Compound & Space group & System & measured & Theory & Remark & Magnetic moment [μB per atom] \\
\hline
GdYV$_2$O$_8$ & I-4m2, tetragonal & - & - & r2SCAN+U & the magnetic order is undecided & 0.58 \\
Na$_3$SnBi$_2$ & Pmma, orthorhombic & - & - & r2SCAN+rVV10 & - & 0.00 \\
CrSBr & C2/m, monoclinic & - & CrSBr (orthorhombic layered van der Waals, Pmmn): saturation moment per atom 0.9167 μB (single crystal, in a saturating field, magnetization) & r2SCAN meta-GGA & - & 1.00 \\
Li$_4$Pu$_3$SbS$_8$ & R-3m, rhombohedral & - & - & r2SCAN meta-GGA & - & 0.94 \\
Sr$_8$Zn$_{15}$PdO$_{24}$ & Pm, monoclinic & - & - & HSE06 hybrid DFT & - & 0.00 \\
La$_4$Mg$_3$Co$_2$ & P2/m, monoclinic & - & - & r2SCAN meta-GGA & - & 0.00 \\
La2FeGaO6 & P21/c & - & - & HSE06 hybrid DFT & - & 0.00 \\
Sc$_3$CoIn$_3$Sn$_2$ & P-62m, hexagonal & - & - & r2SCAN meta-GGA & - & 0.00 \\
Ga$_4$TeSe$_3$ & P3m1, trigonal & - & - & r2SCAN+D4 & - & 0.00 \\
NaSc2S3 & C2/m & - & - & r2SCAN meta-GGA & - & 0.00 \\
Cr$_4$GeTe$_8$ & F-43m, cubic & - & - & r2SCAN+rVV10 & - & 0.87 \\
SrCuCrS$_3$ & P2$_1$/m, monoclinic & spins up-up-down-down & - & vdW-DF2 & - & 0.00 \\